PbBiO<sub>2</sub>Cl (Cmcm), for T = 300 K; r2SCAN meta-GGA; median speed (heat carriers along the best direction) 1.5 km/s; median lifetime (heat carriers along the best direction) 8.1 ps
SrZnAsF (P4/nmm); HSE06 with spin–orbit coupling; undoped Seebeck coefficient (900 K) -256 μV/K
Lu<sub>2</sub>Zr<sub>2</sub>O<sub>7</sub> (C2/m), (110)-oriented surface, 16.3 Å slab; HISS; computed band gap 5.7 eV
YAlS<sub>3</sub> (Pnma); r2SCAN meta-GGA; vibrational free energy (50 K) 42 meV/atom; vibrational free energy (100 K) 40 meV/atom; vibrational free energy (200 K) 26 meV/atom; vibrational free energy (298 K) 3 meV/atom; vibrational free energy (600 K) -108 meV/atom; vibrational free energy (1000 K) -315 meV/atom
Sc<sub>3</sub>O<sub>3</sub>N (P2<sub>1</sub>/m); r2SCAN meta-GGA; shear modulus 105 GPa; Young's modulus 266 GPa; Poisson ratio 0.26; density 4.07 g/cm³; hydrostatic bulk modulus 187 GPa; universal anisotropy index 0.49
RbTlSnS3 (Cmcm); r2SCAN+rVV10; electron density of states mass 0.87 m_e; effective density of conduction states at 300 K 2e+19 per cm³; distance to the next conduction band 0.00 eV; hole mass 1.3 m_e; hole density of states mass 4.7 m_e; effective density of valence states at 300 K 2.6e+20 per cm³
CsGdO<sub>2</sub> (R-3m); r2SCAN meta-GGA; distance to the next valence band of its spin 0.00 eV
Cu<sub>2</sub>CdSiTe<sub>2</sub>Se<sub>2</sub> (Fmm2), point defect V<sub>Si</sub>; HSE06 hybrid DFT; transition level above valence band (-2/-3) 1.09 eV; transition level below conduction band (-2/-3) 0.09 eV
Sc<sub>2</sub>Ti<sub>2</sub>C<sub>3</sub> (C2/m); r2SCAN meta-GGA; volume 13 Å³ per atom
tetra-auricupride (CuAu); r2SCAN meta-GGA; density 14.89 g/cm³; energy above competing phases -7 meV/atom; cohesive energy 3.71 eV/atom; states at Fermi level 0.28 per eV per atom [expt.: CuAu (tetra-auricupride, P4/mmm): density = 15.03 g/cm³]
Ti<sub>4</sub>Mn<sub>3</sub>Ru (Pmmm); r2SCAN meta-GGA; wavelength (dip in reflectance) 480 nm; reflectance (dip in reflectance) 48 %
β-Na<sub>3</sub>SbS<sub>4</sub>; r2SCAN meta-GGA (remark: elastically unstable); elastic constant (C11) 45.3 GPa; elastic constant (C12) 14.4 GPa; elastic constant (C44) -0.8 GPa
SrTaTeO<sub>6</sub> (P-31c); r2SCAN meta-GGA; electrons per atom (filled shells, O 2p) 4.9; band centre from the Fermi level (filled shells, O 2p) -4.85 eV
Ba3MgNb2O9 (P-3m1); HSE06 hybrid DFT; volume 14 Å³ per atom [expt.: volume = 13.65 Å³/atom (diffraction)]
hexagonal LiO(0001) grown on monoclinic Nb<sub>2</sub>O<sub>5</sub>(100); r2SCAN+rVV10 with HSE06 band edges; valence offset (film less substrate) 2.84 eV; conduction offset (film less substrate) 3.10 eV
K<sub>2</sub>RaMnV<sub>2</sub>O<sub>8</sub> (P-3m1); r2SCAN+U; nearest neighbours (V–O) 1.68 Å; nearest neighbours (Mn–O) 2.17 Å; nearest neighbours (K–O) 2.62 Å; nearest neighbours (Ra–O) 2.91 Å
LiInSb<sub>4</sub> (Pnma); r2SCAN meta-GGA; density 5.30 g/cm³; energy above competing phases 60 meV/atom; cohesive energy 2.55 eV/atom
C<sub>15</sub>H<sub>10</sub>BrFO<sub>3</sub>S (P-1); r2SCAN+rVV10; volume 11 Å³ per atom
Sc<sub>2</sub>IrAgGa<sub>4</sub> (Amm2); r2SCAN meta-GGA; mean Bader charge (Sc) 1.58 e; mean Bader charge (Ir) -1.71 e; mean Bader charge (Ag) -0.99 e; mean Bader charge (Ga) -0.12 e
RuSi4P4 (P1), electrons; HSE06 with spin–orbit coupling; Seebeck coefficient at 300 K (doping 1e+18 per cm³) -484 μV/K; Seebeck coefficient at 300 K (doping 1e+19 per cm³) -291 μV/K; Seebeck coefficient at 300 K (doping 1e+20 per cm³) -135 μV/K; Seebeck coefficient at 300 K (doping 1e+21 per cm³) -53 μV/K
PdVTe<sub>2</sub> (Pmna); r2SCAN+rVV10; largest atomic moment 2.00 μB; magnetisation 0.00 T; size of the spin polarisation at Fermi level 0.00 %; lead of parallel spins over the best other order -49 meV per magnetic atom
VFeNi<sub>14</sub> (P4/mmm); r2SCAN meta-GGA; net moment 0.7 μB per atom
Y<sub>6</sub>Lu<sub>2</sub>O (Fm-3m); r2SCAN meta-GGA; energy of formation -0.6 eV per atom
CaAg9Bi2 (R-3m); r2SCAN meta-GGA; nearest neighbours (Ag–Ag) 2.80 Å; nearest neighbours (Ag–Bi) 3.16 Å; nearest neighbours (Ca–Ag) 3.28 Å
W<sub>3</sub>MoTe<sub>2</sub>Se<sub>6</sub> (P-6m2), for T = 300 K; r2SCAN+rVV10; median speed (heat carriers along the best direction) 2.1 km/s; median lifetime (heat carriers along the best direction) 49 ps
CdB<sub>2</sub>TiO<sub>6</sub> (R-3); G0W0+BSE; binding energy of the lowest direct exciton 0.916 eV; energy of the lowest bright exciton 4.083 eV; refractive index at 589 nm with excitons 2.086
Ir<sub>4</sub>InSe<sub>8</sub> (I-4m2), point defect In<sub>Se</sub><sup>0</sup> (3-fold site), 26-atom supercell; r2SCAN meta-GGA; density of states within about 0.4 eV of the Fermi level 0.205 states/eV per atom
TiPdPtCu (F-43m); r2SCAN meta-GGA; states at Fermi level with spin-orbit coupling 0.56 per eV per atom
Na<sub>3</sub>Sr<sub>2</sub>SbO<sub>6</sub> (C2/m); PBE0 (remark: without LO-TO splitting); top optical phonon 585 cm⁻¹
CaAgZnAl (F-43m); r2SCAN meta-GGA; mean Bader charge (Ca) 1.30 e; mean Bader charge (Ag) -0.92 e; mean Bader charge (Zn) -0.59 e; mean Bader charge (Al) 0.22 e
Ba(ClO<sub>3</sub>)<sub>2</sub>·H<sub>2</sub>O (C2/c); r2SCAN meta-GGA; bulk modulus 35 GPa
MgPd2Sb (Fm-3m); r2SCAN meta-GGA; bulk modulus 119 GPa